1. NiPd2Se6 (C2/m, #12): HSE06 hybrid DFT theoretical band gap 0.00 eV
2. CaHfIrO6 (P-31c): HSE06 hybrid DFT theoretical band gap 2.00 eV
3. LiCuTe (F-43m): r²SCAN+rVV10 theoretical band gap 1.54 eV
4. Ta2PdS6 (C2/m): HSE06 hybrid DFT theoretical band gap 0.31 eV [expt.: Ta2PdS6 (C2/m): band gap 0.82 eV (nanostructure, 3 layers)]
5. Ba5NbTa3O15 (P-3m1, #164), substitutionally disordered alloy: HSE06 hybrid DFT theoretical band gap 4.33 eV
6. Ba2PbTi4SnO12 (Pmm2): DD-r²SCANH with spin-orbit coupling theoretical band gap 3.12 eV
7. delafossite YCuO2 (R-3m, #166), +2.4% biaxial strain in (10-10), no Poisson relaxation: r2SCAN meta-GGA theoretical band gap 2.74 eV [expt.: unstrained YCuO2 (phase not stated): optical gap 3.5 eV]
8. ZnSc2CSn (P4/mmm, #123): r2SCAN meta-GGA theoretical band gap 0.00 eV
9. AuGeAs (R3m), on the lattice of AuSiAs: r²SCAN0 theoretical band gap 1.65 eV
10. Sr4HfN4 (P-1): HSE06 hybrid DFT theoretical band gap 1.75 eV
11. Sr2NI (R-3m, #166): HSE06 hybrid DFT theoretical band gap 2.84 eV
12. BaSrZrNbO6 (R-3, #148): DD-r²SCANH with spin-orbit coupling theoretical band gap 2.60 eV
13. C3H10N2O2 (Pna21): HSE06 hybrid DFT theoretical band gap 6.31 eV
14. ordered MgNi5As1.5P0.5 (C2, #5), (010)-plane biaxial strain: +3%: HSE06 hybrid DFT theoretical band gap 0.00 eV
15. Cu2AgNi3O6 (C2/m, #12): PBEsol+SOC theoretical band gap 0.00 eV
16. ZnV2O4 (I4_1/a, #88): r²SCAN+U theoretical band gap 1.39 eV